{"compound": "Ta3Au7Cd6", "space_group": "P4/mmm", "method": "r2SCAN+rVV10", "calculated band-gap energy [eV]": 0.00}
{"compound": "Al3Sb2P", "space_group": "Cmc21", "system": "(110) surface, 12.5 Å film", "method": "HSE06", "CBM depth below vacuum [eV]": 3.70}
{"compound": "InBN2", "space_group": "#59", "method": "rev-vdW-DF2", "directionally averaged hole effective mass (harmonic mean) [m_e]": 0.298}
{"compound": "Cr5Ga", "space_group": "C2/m", "system": "double counting: following, kelvin: 600", "method": "PBEsol+DMFT at 600 K, paramagnetic", "E_g (DMFT, paramagnetic) [eV]": 0.0, "DMFT mass renormalization": 1.5, "coefficient of the T-linear electronic heat capacity per formula unit in DMFT [mJ/(mol K²)]": 23.5, "largest long-lived local moment along one axis in paramagnetic DMFT [μ_B]": 0.6, "maximum instantaneous local moment along a single axis (DMFT) [μ_B]": 2.14}
{"compound": "SrCoOSe", "space_group": "#186", "method": "r2SCAN+rVV10", "net magnetization [Bohr magnetons per atom]": 0.00}
{"compound": "CaCdO2", "space_group": "#141", "method": "HSE06", "calculated minimum direct band gap [eV]": 3.51, "experiment": "Cd0.5Ca0.5O (alloy, Fm-3m): optical gap = 2.83 eV"}
{"compound": "Pb2TeS", "space_group": "P-4m2", "method": "PBE0", "calculated minimum direct energy gap [eV]": 1.841}
{"compound": "LiHgAsO4", "space_group": "#82", "method": "HSE06", "calculated band-gap energy [eV]": 3.35}
{"compound": "α-cristobalite germanium oxide", "space_group": "#92", "method": "HSE03", "calculated band-gap energy [eV]": 4.66, "experiment": "GeO2 (rutile, P42/mnm): band gap = 4.6 eV"}
{"compound": "ZnTe containing 10^16.5 P atoms/cm³, grown at 1000 °C and anion richness 0.2 (0 = anion-poor, 1 = anion-rich)", "method": "r2SCAN", "log10 p (cm^-3)": 18.08, "log10 of the compensating charge concentration in cm⁻³": 12.93, "log₁₀ of the solubility C_sol in cm⁻³": 20.45, "supersaturation in energy terms [eV]": -1.60}
{"compound": "TlPt2Se3", "space_group": "#166", "method": "r2SCAN+rVV10", "formation energy [eV/atom]": -0.48}
{"compound": "LaIn3", "space_group": "#221", "system": "uniaxially strained by +3% along [110]", "method": "revPBE", "density of states within about 0.2 eV of the Fermi energy [states/eV per atom]": 0.526}